Formula & Space group & System & Functional & Result & expt. \\
\hline
BeMgN & R-3m, no. 166 & - & r2SCAN+rVV10 & mass density 2.71 g/cm3; energy above the convex hull of competing phases 122 meV/atom; E_coh 4.43 eV/atom; density of states at the Fermi level 0.05 per eV per atom & - \\
ordered In0.75Ga0.25Te0.5Se0.5 & Cm, no. 8 & freestanding sheet, 2L & SevenNet-l3i5+D3(BJ) (machine-learned potential) & cleavage energy Ecl 0.26 J/m² & - \\
Rb2SnO2 & P212121 & - & r²SCAN & mass density 4.33 g/cm3; energy above the convex hull of competing phases 78 meV/atom; E_coh 3.53 eV/atom & - \\
BCdF7Mg & R-3, no. 148 & - & r2SCAN+rVV10 & mass density 4.00 g/cm3; E_coh 4.71 eV/atom & - \\
C2HfNb & R-3m, no. 166 & - & GGA-PBEsol & product of resistivity and electron mean free path in the ab plane 10.94 10⁻¹⁶ Ω m²; ρλ along the c-axis 9.893 10⁻¹⁶ Ω m² & - \\
beta-silicon carbide & - & - & HSE06@PBE & calculated band gap Eg 2.26 eV & band gap = 2.39 eV (3C) \\
AgCuTi2 & P3m1, no. 156 & - & GGA-PBEsol & softest optical mode frequency at q = 0 (negative if unstable) 75.10 cm⁻¹ & - \\
C2SiTi & R3m, no. 160 & (0001) in-plane biaxial strain of +2% & GGA-PBEsol & ε⊥ (normal to the (0001) plane) -1.115 % & - \\
Ca2N2Sr & P-3m1, no. 164 & - & r²SCAN & V/N 18.4 Å^3/atom & - \\
ordered Ge0.5Si0.5C & P-4m2, no. 115 & - & GGA-PBEsol & ΘD (elastic) 880.1 K & - \\
scheelite-type cesium pertechnetate & - & - & r²SCAN & mass density 3.83 g/cm3; energy above the convex hull of competing phases 5 meV/atom; E_coh 4.91 eV/atom & - \\
BReTh & P-6m2, no. 187 & - & r2SCAN+rVV10 & net magnetization 0.00 μB/atom & - \\
RhAl & P63/mmc & - & PW91 & V/N 14.3 Å^3/atom & - \\
ScSBr & Pmmn & - & r2SCAN with independent particles and HSE06's gap, at long wavelengths & long-wavelength birefringence in the independent-particle approximation 0.149; long-wavelength refractive index (IPA) 2.21 & - \\
YRh2Si2 & I4/mmm & - & r²SCAN & V/N 16.3 Å^3/atom & - \\
boron nitride & Fm-3m, no. 225 & - & GGA-PBEsol & bulk modulus B 401 GPa & BN (4-coordinate): bulk modulus = 369 GPa \\
CsFeGeO4 & P63 & - & r2SCAN+U & net magnetization 0.00 μB/atom & - \\
ordered Mg0.5Zn0.5Ga2O4 & F-43m, no. 216 & neutral missing Ga atom (V_Ga), 28-atom supercell & vdW-DF-C09 & net spin magnetization integrated over the cell 3 μ_B; largest local magnetic moment (spin contribution) 0.472 μ_B & - \\
Na2BaUOS4 & Immm & - & r²SCAN & V/N 23.9 Å^3/atom & - \\
strontium tetrafluoroborate & I4/m, no. 87 & - & HSE & calculated direct gap Eg^dir 10.27 eV & - \\
cubic CaF6Hf & - & - & r²SCAN & mass density 3.59 g/cm3; energy above the convex hull of competing phases 26 meV/atom; E_coh 5.85 eV/atom & - \\
HfPtS4 & P2/m, no. 10 & - & rev-vdW-DF2 & bulk modulus B 41 GPa & - \\
O6Sb2W & Pc, no. 7 & - & HSE & calculated band gap Eg 2.72 eV & O6Sb2W (P-1): band gap = 2.38 eV (nanostructure, UV-vis absorption edge of a suspension) \\
KTl & Cmce & - & r²SCAN & ΔHf -0.18 eV/atom & formation enthalpy = -0.293 eV/atom (298 K) \\
Ca(OH)F & Pmn21 & - & HSE & net magnetization 0.00 μB/atom & - \\
molybdenum dinitride (0001) surface & P-6m2, no. 187 & - & r2SCAN+rVV10 & surface energy γ 2.41 J/m² & - \\
titanium disulfide & P-3m1, no. 164 & freestanding sheet, 2L & PBE+D3(BJ) & cleavage energy Ecl 0.56 J/m² & - \\
Ba2FeP2 & Ibam, no. 72 & - & r2SCAN+rVV10 & mass density 4.74 g/cm3; energy above the convex hull of competing phases 75 meV/atom; E_coh 4.27 eV/atom; density of states at the Fermi level 0.12 per eV per atom & - \\
BrCl2Rb & Pnma, no. 62 & - & r2SCAN+rVV10 & mass density 3.26 g/cm3; E_coh 2.53 eV/atom & - \\
BaCuSTe2Y & Cmcm, no. 63 & - & r²SCAN & mass density 5.68 g/cm3; energy above the convex hull of competing phases 18 meV/atom; E_coh 4.56 eV/atom & - \\
ordered In0.5Al0.5P & P-4m2, no. 115 & -1.6% axial strain in the [110] direction & GGA-PBEsol & lattice parameter along the a axis 3.987 Å; c lattice constant 5.699 Å; mass density 3.735 g/cm3; ⟨dNN⟩ 2.416 Å; minimum first-shell distance around P 2.380 Å; longest P–X distance (X = first-shell neighbor) 2.525 Å & - \\
AlNaO4Si & P1, no. 1 & - & r2SCAN+rVV10 & calculated direct gap Eg^dir 5.15 eV & - \\